Computed values

Q: What does HSE06 hybrid DFT give for GdHoCu2O4 (space group P-3m1) (remark: 4f levels left out)?
A: The computed E_g (direct) is 4.03 eV.

Task: estimate the HSE06 hybrid DFT result for Al3Ta2Si (space group Fmmm, orthorhombic).
Answer: cell volume per atom 20.1 Å^3/atom

Task: estimate the r2SCAN meta-GGA result for Zn2MgSe3 (space group Cc, monoclinic).
Answer: r2SCAN-BTE phonon thermal conductivity at 300 K, maximised over all directions 12.32 W m⁻¹ K⁻¹

Task: estimate the r2SCAN meta-GGA result for GaLaSrGe (space group Amm2, orthorhombic).
Answer: shear elastic modulus 32.2 GPa, Young's modulus E 79.1 GPa, transverse contraction ratio 0.23, crystallographic density D_x 5.38 g/cc, bulk modulus 48.3 GPa and universal anisotropy index A^U 0.34

Q: What does HSE06 + SOC give for the interface of In0.0625Ga0.9375P0.5625Sb0.4375 with In0.5Al0.3125Ga0.1875P, (001) orientation, at the in-plane lattice constant of GaAs?
A: The barrier height for holes going from In0.0625Ga0.9375P0.5625Sb0.4375 to In0.5Al0.3125Ga0.1875P is 1.056 eV, the computed E_g(In0.0625Ga0.9375P0.5625Sb0.4375) is 1.262 eV and the computed E_g(In0.5Al0.3125Ga0.1875P) is 2.198 eV.

Q: What does r²SCAN+rVV10 give for Ca2IrGa (space group R3m)?
A: The R(450 nm) is 53 %, the R(550 nm) is 47 %, the R(633 nm) is 41 % and the R(650 nm) is 41 %.

Q: What does r²SCAN+rVV10 give for C24H20FeN10O2 (space group P-1, triclinic)?
A: The total magnetic moment per atom is 0.00 Bohr magnetons per atom.

Task: estimate the r²SCAN+rVV10 result for C24H21F2NO3 (space group P1, triclinic).
Answer: n-type DOS effective mass 6.6 m₀, effective density of states in the conduction band at 300 K 4.2e+20 cm^-3, energy of the next conduction band above the lowest one 0.05 eV, hole eff. mass 42 m₀, valence band DOS mass 15 m₀ and effective density of states in the valence band at 300 K 1.5e+21 cm^-3

Q: What does r²SCAN with HSE06 band edges give for a V_Pb center in PbNaB5O9 (space group P2_1/c, monoclinic) (growth conditions most conducive to defect formation)?
A: The formation energy ΔE_f with the Fermi level at the center of the bandgap is 1.25 eV.

Q: What does r²SCAN+U give for MnFe7P8O32 (space group Pm, monoclinic)?
A: The O 2p electron count per atom (filled states) is 5.1 and the normalized first moment of the occupied O 2p projected density of states about the VBM is -3.14 eV.

Task: estimate the r2SCAN meta-GGA result for the (010) surface of InAgGeS4 (space group Pna2_1, orthorhombic).
Answer: surface energy per unit area 0.33 J/m2

Task: estimate the WC result for U3O8 (space group Cmmm, orthorhombic) (remark: doubtful).
Answer: computed energy band gap 0.00 eV
Experimentally, U3O8 (Amm2) has a band gap of 1.89 eV (film, UV-vis spectroscopy).

Q: What does r²SCAN+U+rVV10 give for NiZnRbCl6 (space group C2, monoclinic)?
A: The electron effective mass m* is 4.80 m₀.

Q: What does r²SCAN+D3(BJ) give for GaInBP3 (space group P3m1, trigonal) (uniaxial strain ε = -1% along [0001])?
A: The E_strained − E_unstrained is 1.269 meV per atom and the uniaxial stress σ (positive in tension) is -2.090 GPa.

Task: estimate the optPBE-vdW result for the (010) surface of Ag2In (space group Pnma) (8.4 Å film) (remark: doubtful: it includes the strain energy of another functional's geometry).
Answer: surface energy per unit area 0.71 J/m2

Q: What does r2SCAN meta-GGA give for FeLa2BaS5 (space group I4/mcm, tetragonal)?
A: The nearest-neighbour bond length d(Fe–S) is 2.27 Å, the nearest-neighbour bond length d(La–S) is 2.83 Å and the nearest-neighbour bond length d(Ba–S) is 3.38 Å.

Task: estimate the r2SCAN meta-GGA result for the (100) surface of SrNaBO3 (space group P2_1/c, monoclinic) (outermost layer O, subsurface O and NaSrB, from the bulk band edges).
Answer: surface IP 5.63 eV

Q: What does r2SCAN meta-GGA give for Hf6O (space group R-3, rhombohedral)?
A: The plasma frequency ω_p is 2.17 eV, the root-mean-square Fermi velocity is 3.81 ×10⁵ m/s, the λ × ρ_0 is 40.6 ×10⁻¹⁶ Ω m², the smallest intraband plasma frequency is 2.02 eV, the maximum Drude plasma frequency is 2.45 eV and the ρ × λ (best axis) is 31.0 ×10⁻¹⁶ Ω m².

Task: estimate the GW (G0W0@HSE06) result for ordered Hg0.5Cd0.5Te (space group P3m1, trigonal).
Answer: computed energy band gap 0.81 eV

Q: What does r²SCAN shifted to the HSE06 gap give for SrMgSbF (space group P4/nmm)?
A: The RI (long-wavelength limit) is 2.64, the ε_inf is 6.97, the 589 nm refractive index is 2.96, the double refraction at long wavelengths is 0.111, the birefringence (λ = 589 nm) is 0.206 and the E_onset (direct absorption, α = 1/μm) is 2.82 eV.

Q: What does r²SCAN with HSE06 band edges give for a V_O center in orthorhombic In2Ba2O5 (Wyckoff position 8c at (0.01, 0.75, 0.25)) (remark: further charges may be stable)?
A: The emission FWHM at 300 K for hole capture in charge state +1 is 0.44 eV.

Q: What does r2SCAN meta-GGA give for Sc6Sb2AsSe3 (space group C2/m, monoclinic)?
A: The ρλ along the worst axis is 27.6 ×10⁻¹⁶ Ω m².

Q: What does r²SCAN+rVV10 shifted to the HSE06 gap give for CuAu-ordered AlCuSe2?
A: The computed blueshift of the absorption onset from the bandgap is 0.14 eV, the E_onset (direct absorption, α = 10/μm) is 3.77 eV, the direct absorption coefficient at 589 nm is 0.00 per μm and the ideal solar cell efficiency for a 0.5 μm thick absorber with direct absorption only is 14.6 %.

Task: estimate the HSE06 hybrid DFT result for a V_O center in Ba3BO3As (space group P6_3/mmc, hexagonal) (remark: further charges may be stable).
Answer: (+2/+1) charge transition level above the VBM 0.28 eV, (+2/+1) charge transition level below the CBM 2.02 eV, (+1/0) charge transition level above the VBM 0.82 eV and (+1/0) charge transition level below the CBM 1.47 eV